Computed values

Ba3GeO5 in P-43m
functional: DFT (PBEsol)
mean atomic volume: 18.7 Å³/atom

rhombohedral titanium iron silicide TiFe5Si2 in R-3m
functional: r2SCAN meta-GGA
mean atomic volume: 11.0 Å³/atom

orthorhombic Nb5V5Pd2 intermetallic in Pmmm, superlattice with 1/1 periodicity
functional: PET-OMAD-S (machine-learned potential)
mean atomic volume: 15.3 Å³/atom

CdHgS2 in P-4m2, 2 + 2 superlattice
functional: Stillinger-Weber (force field)
mean atomic volume: 25.0 Å³/atom

rhombohedral palladium silver oxide PdAgO2 in R-3m
functional: DFT (PBEsol)
mean atomic volume: 13.2 Å³/atom

rhombohedral Pt3Cu2 intermetallic in R-3m, at 4 GPa
functional: DFT (PBEsol)
mean atomic volume: 13.5 Å³/atom

Sc2Pt2In3Ga in Cm
functional: r2SCAN meta-GGA
mean atomic volume: 19.7 Å³/atom

orthorhombic EuAu intermetallic in Cmcm
functional: r2SCAN meta-GGA
mean atomic volume: 27.0 Å³/atom

Sr2Pd3Bi5 in Cmc21
functional: r2SCAN+rVV10
mean atomic volume: 25.9 Å³/atom

Al2SbAs in Cmmm, 1 + 1 superlattice
functional: DFT-LDA
mean atomic volume: 26.9 Å³/atom

orthorhombic CaAu2 intermetallic in Imma
functional: DFT (PBEsol)
mean atomic volume: 21.7 Å³/atom
measured: volume = 21.88 Å³/atom (diffraction)

InSb-I, under biaxial strain of +1.5% in the (111) plane
functional: DFT-LDA
mean atomic volume: 34.4 Å³/atom
measured: unstrained InSb (F-43m): volume = 33.98 Å³/atom (diffraction)

LiNbO2 in R3m
functional: r2SCAN meta-GGA
mean atomic volume: 9.6 Å³/atom
measured: LiNbO2 (P63/mmc): volume = 9.66 Å³/atom (diffraction)

monoclinic YSbSe4 in P2_1/m
functional: r2SCAN+rVV10
mean atomic volume: 26.2 Å³/atom

orthorhombic La2PdSn3 intermetallic in Pmm2
functional: r2SCAN meta-GGA
mean atomic volume: 27.9 Å³/atom

tetragonal V5Mo2 intermetallic in I4/mmm
functional: HSE06 hybrid DFT
mean atomic volume: 13.7 Å³/atom